Computed values

sodium phosphate dibasic (Pmn2₁) / r²SCAN, harmonic / lowest zone-center optical phonon frequency from r2SCAN (imaginary modes shown as negative): 84 cm-1 / ω_max(Γ) (r2SCAN, no LO-TO splitting): 3046 cm-1 / lowest r2SCAN phonon frequency at zone-boundary points q = G/2 (negative if imaginary): 12 cm-1 / frequency of the leading phonon instability in r²SCAN (negative, 0 if no mode is unstable): 0 cm-1 / highest lattice vibrational frequency from the r2SCAN meta-GGA: 3125 cm-1 / average phonon frequency (r2SCAN): 577 cm-1
KAg₃Li₄S₄ (P4̄3m) / MS2 / calculated energy gap: 1.19 eV
RbTaN₂ (R3̄m) / PBE / bulk elastic modulus: 126 GPa
Zr2Ir (I4/mcm) / LDA / calculated density: 10.80 g/cm³ / N(EF): 1.27 per eV per atom
CaNiCl3 (Pm-3m) / PBEsol / minimum optical phonon frequency ω_min at the Γ point (imaginary modes negative): -117.0 cm-1
rock-salt HfN (Fm-3m), +1% uniaxial strain along [001] / r²SCAN / N(E) within ~0.2 eV of EF: 0.300 states/eV per atom / average vF: 11.00 10⁵ m/s / isotropically averaged Drude plasma energy: 9.294 eV / ab-plane unscreened plasma frequency: 9.345 eV / c-axis Drude plasma frequency: 9.190 eV / orientationally averaged ρλ figure of merit: 6.589 10⁻¹⁶ Ω m² [measured: HfN (Fm-3m): plasma energy 8.09 eV (film, 295 K, Drude-Lorentz fit to published optical spectra), plasma energy 7.3 eV (film, 295 K, Drude-Lorentz fit to published optical spectra)]
Zn₂SSe (P4̄m2), +4.5% biaxial strain in the (001) plane / PET-OMAD-S (machine-learned potential) / strain energy Es: 20.22 meV/atom / mean in-plane stress (negative in compression): 3.280 GPa
InBNP (P3m1) / LDA / cell volume per atom: 13.3 A^3/atom